Simulation summary

formula & symmetry & method & remark & result & experiment \\
\hline
CuPtTe₄ & P2/m, #10 & r2SCAN+rVV10 & - & stiffness matrix element C11 71.7 GPa; stiffness matrix element C12 42.2 GPa; stiffness matrix element C13 22.6 GPa; stiffness matrix element C22 138 GPa; stiffness matrix element C23 33.1 GPa; stiffness matrix element C33 95.8 GPa & - \\
BiCs₂S₄Y & P2/m, #10 & PBEsol & - & volume 28.9 Å³/atom & - \\
B₂BaC₈ & Amm2, #38 & HSE06 & - & formation energy from the elements -0.17 eV per atom & - \\
CoF₆RbV & C2/c, #15 & r2SCAN+U & - & electron occupation of the 4p subshell per rubidium atom 6.0; rubidium 4p band centre (filled states only, valence band top at zero) -10.64 eV; electron occupation of the 3d subshell per cobalt atom 7.1; cobalt 3d band centre (filled states only, valence band top at zero) -2.94 eV; electron occupation of the 3d subshell per vanadium atom 2.9; vanadium 3d band centre (filled states only, valence band top at zero) -2.59 eV & - \\
BaSi₂SrZn₂ & P3̄m1, #164 & r²SCAN & - & stiffness matrix element C11 117 GPa; stiffness matrix element C12 18.7 GPa; stiffness matrix element C13 29.7 GPa; stiffness matrix element C33 78.6 GPa; stiffness matrix element C44 35.8 GPa; stiffness matrix element C14 2.9 GPa & - \\
InS₃Sc & P2₁/m, #11 & HSE06+D3 & - & d_min(In–first shell) 2.382 angstrom; d_max from In to its first coordination shell 2.574 angstrom & - \\
BaMn₂O₈V₂ & R3̄, #148 & HSE06 & - & calculated minimum direct band gap 3.50 eV & - \\
tavorite-type FLiO₄PV & - & r2SCAN+U shifted to the HSE06 gap & - & refractive index nc at 589 nm 1.64; n (λ = 589 nm, E at 37° to b) 1.74; n (λ = 589 nm, E at 52° to a) 1.77 & - \\
Cl₆RbSnY & P312, #149 & r2SCAN+rVV10 & - & average Bader volume of Rb 29.1 Å³; average Bader volume of Y 14.0 Å³; average Bader volume of Sn 22.4 Å³; average Bader volume of Cl 36.5 Å³ & - \\
YCu4Co3O12 & Im-3 & r2SCAN+U & - & B/G ratio 2.33; longitudinal elastic wave velocity (vl) 7.29 km/s; shear-wave speed cs 3.81 km/s; Debye sound velocity vD 4.26 km/s; θ_Debye 598 K; κL,min 1.8 W/m·K & - \\
tetragonal NbRu & - & r²SCAN & - & logarithmic volume derivative of the magnetic moment 5.27; hydrostatic bulk modulus 239 GPa & - \\
Mn2STe & Pmc21 & vdW-DF-C09 & - & formation energy from the elements -0.07 eV per atom & - \\
CaCo2Ge2 & P4/nmm & r²SCAN & - & density of states at the Fermi level 0.62 per eV per atom & - \\
Cs2RbNpBr6 & P21/c & r2SCAN+U & - & electron occupation of the 5p subshell per cesium atom 6.0; cesium 5p band centre (filled states only, valence band top at zero) -7.95 eV; electron occupation of the 4p subshell per rubidium atom 6.0; rubidium 4p band centre (filled states only, valence band top at zero) -10.47 eV; electron occupation of the 6d subshell per neptunium atom 1.7; electron occupation of the 5f subshell per neptunium atom 4.2 & - \\
Au(111) on BP(110), fit 2 & - & r2SCAN+rVV10 & this method failed a lab check: work of separation & work per unit area to separate the interface into two free surfaces 1.96 J/m² & - \\
RbBe2PH2 & Cmcm & r²SCAN & - & average frequency weighted by the Rb partial VDOS 71 cm^-1; average frequency weighted by the Be partial VDOS 511 cm^-1; average frequency weighted by the P partial VDOS 267 cm^-1; average frequency weighted by the H partial VDOS 1105 cm^-1 & - \\
Ca₃Pt & Cmcm, #63 & r2SCAN+rVV10 & - & average Bader volume of Ca 22.0 Å³; average Bader volume of Pt 54.9 Å³ & - \\
Cu₃K₂P₂Rb & R3̄m, #166 & HSE06 & - & conduction-band effective mass 0.41 m_e & - \\
Rh2In & Pnma & r²SCAN & - & interband contribution to ε2 at 0.5 eV 91; interband contribution to ε2 at 0.75 eV 61; interband contribution to ε2 at 1 eV 58; interband contribution to ε2 at 1.25 eV 52; interband contribution to ε2 at 1.5 eV 41; interband contribution to ε2 at 2 eV 21 & - \\
tetragonal HfO₂(100)/AlInAs₂(100) [zincblende (110)] & - & r2SCAN+rVV10 with HSE06 band edges & - & VBO (HfO₂ relative to AlInAs₂) -4.03 eV; CBO (HfO₂ relative to AlInAs₂) 0.874 eV & - \\
LaSe₆Y₅ & C2/m, #12 & r²SCAN & - & R(450 nm) 18 %; R(550 nm) 51 %; R(633 nm) 68 %; R(650 nm) 70 % & - \\
TiO₂(110) [P4₂/mnm] on Si(111) & - & r2SCAN+rVV10 & - & shortest interfacial contact distance 1.70 angstrom & - \\
AuGeY & Imm2, #44 & r²SCAN & - & volume 20.8 Å³/atom & AuGeY (P63mc): volume 20.52 Å³/atom (diffraction) \\
FSbSe₂Sr & Pca2₁, #29 & r2SCAN+rVV10 & - & density 5.15 g/cm^3; energy relative to competing phases -15 meV atom⁻¹; E_coh 4.13 eV per atom & - \\